Mo₄Al₃ (I4/mmm, no. 139), lead-for-aluminum substitution (next to 8 Al and 6 Mo), 1 in every 15 substituted / HSE06 / density of states within about 0.4 eV of the Fermi energy 0.349 states/eV per atom
LaCuAu (P6̄m2, no. 187) / r²SCAN / volume-normalized absorption cross section of a small nanosphere in water (400–700 nm) 28 μm²/μm³ / volume-normalized absorption cross section of a small nanosphere in water (700–1350 nm) 3.5 μm²/μm³
Zn₂SnSe₄ (I4̄, no. 82), manganese-for-tin substitution / r2SCAN+rVV10 with HSE06 band edges / luminescence band width at 300 K for capture of an electron by the defect with charge 0 0.27 eV
C2/m Ga₂O₃(100) with a F4̄3m GaSb(100) overlayer / r2SCAN+rVV10 with HSE06 band edges / band offset VBM(GaSb) − VBM(Ga₂O₃) 4.11 eV / band offset CBM(GaSb) − CBM(Ga₂O₃) 0.552 eV
Cu2CdGeTe3Se (Cm) / HSE06 / magnetic moment per atom 0.00 Bohr magnetons per atom
Fm3̄m LiI(100)/Fd3̄m Si(100) junction / r2SCAN+rVV10 / shortest interatomic distance across the interface 2.60 Å / interface dipole -1.23 eV
layered perovskite Sr2RuO4 (I4/mmm) / BLYP (remark: in its own antiferromagnetic order) / magnetic moment per atom 0.00 Bohr magnetons per atom
BiAsTeSe2 (R3m), electrons / r2SCAN with spin–orbit coupling (remark: The undoped crystal's own electrons and holes change the coefficient by 10 μV/K or more up to 10¹⁹ per cm³ at 600 K and up to 10¹⁹ at 900 K, and the second set's often at heavier doping and lower temperature too. Those values hang on the gap, and on giving electrons and holes the same relaxation time. r2SCAN usually makes a gap too narrow. HSE06 gives these bands a gap of 0.24 eV) / absolute Seebeck coefficient S(T = 300 K) at doping level N = 1e+18 cm⁻³ -197 μV K⁻¹ / absolute Seebeck coefficient S(T = 300 K) at doping level N = 1e+19 cm⁻³ -91 μV K⁻¹ / absolute Seebeck coefficient S(T = 300 K) at doping level N = 1e+20 cm⁻³ -58 μV K⁻¹
SrZnIn2Sn (I4mm), (100) surface, 7.1 Å film / HSE12s / computed energy band gap 0.00 eV
Ca3Cu4Si4 (Immm) / r²SCAN / intensity reflection coefficient at 450 nm 44 % / intensity reflection coefficient at 550 nm 47 % / intensity reflection coefficient at 633 nm 51 % / intensity reflection coefficient at 650 nm 51 %
Sc₂RuGe₂ (C2/m, no. 12) / r²SCAN / main component Vzz of the EFG tensor at Ru 5.04 ×10²¹ V/m² / EFG asymmetry (Ru) 0.67 / modulus of the ruthenium nuclear quadrupole coupling e²Qq/h 56.1 MHz / highest zero-field quadrupole resonance frequency of the Ru nuclei 15.7 MHz
B1 lead sulfide / HSEsol / computed energy band gap 0.62 eV [experiment: band gap 0.4 eV (298 K)]
Gd₃Mn₂C₆ (P6₃/m, no. 176) / r²SCAN / magnetic moment per atom 1.65 Bohr magnetons per atom
MgCr3(SO4)3(SeO4)3 (P1) / r2SCAN+U / formation enthalpy -1.51 eV per atom
La₄SbTe₃ (Cmmm, no. 65) / r2SCAN+rVV10 / main component Vzz of the EFG tensor at Sb -0.95 ×10²¹ V/m² / EFG asymmetry (Sb) 0.28 / modulus of the antimony nuclear quadrupole coupling e²Qq/h 12.5 MHz / highest zero-field quadrupole resonance frequency of the Sb nuclei 3.70 MHz
C₉H₇Br₂NO₂ (Cc, no. 9) / r2SCAN+rVV10 / distance between the nearest hydrogen and oxygen atoms 0.98 Å / distance between the nearest carbon and hydrogen atoms 1.08 Å / distance between the nearest carbon and nitrogen atoms 1.15 Å / distance between the nearest carbon and oxygen atoms 1.34 Å / shortest C–C bond length 1.39 Å / distance between the nearest carbon and bromine atoms 1.89 Å
Y₄RuIr₂ (R3̄m, no. 166), 193Ir nuclear gamma resonance (NGR) spectrum / r²SCAN / Ir Mössbauer shift δ (w.r.t. Ir metal) 2.23 mm/s
Ba₃Zr₂TiO₉ (P3̄m1, no. 164) / HSE06 / computed energy band gap 4.06 eV
Ba₃SrIrO₆(022̄1) surface (R3̄c, no. 167), terminated by O (out of BaSrO₂), with Ba, Ir, Ba, O, O, BaSrO₂ and O beneath, from the bulk band edges / HSE06 / surface electron affinity χ 1.62 eV
WSb₂O₆ (Cmce, no. 64), spin polarisation off / r²SCAN / mean atomic volume 14.3 Å³/atom [experiment: WSb2O6 (P-1): volume 14.04 Å³/atom (295 K, diffraction)]
LiZn(CO₃)(OH) (Pmn2₁, no. 31) / r²SCAN / lattice vibrational free energy at 50 K 123 meV atom⁻¹ / lattice vibrational free energy at 100 K 121 meV atom⁻¹ / lattice vibrational free energy at 200 K 114 meV atom⁻¹ / lattice vibrational free energy at 298 K 100 meV atom⁻¹ / lattice vibrational free energy at 600 K 29 meV atom⁻¹ / lattice vibrational free energy at 1000 K -112 meV atom⁻¹
La₄CuZn₃ (P4/mmm, no. 123) / r²SCAN / unscreened free-carrier plasma energy ħω_p 4.09 eV / smallest eigenvalue of the unscreened plasma frequency tensor 3.36 eV / ħω of the lowest plasmon 11.70 eV / LSPR quality factor −ε′/ε″ (λ = 633 nm) 0.17 / αs (opaque sample) 38 % / visible light transmittance of a 10 nm film 22 %
Ag2Hg3Se4 (P-43m) / r2SCAN+rVV10 / computed energy band gap 0.00 eV
YZrIn2 (P4/mmm) / r²SCAN / main component Vzz of the EFG tensor at In -14.5 ×10²¹ V/m² / EFG asymmetry (In) 0.00 / modulus of the indium nuclear quadrupole coupling e²Qq/h 272 MHz / highest zero-field quadrupole resonance frequency of the In nuclei 45.3 MHz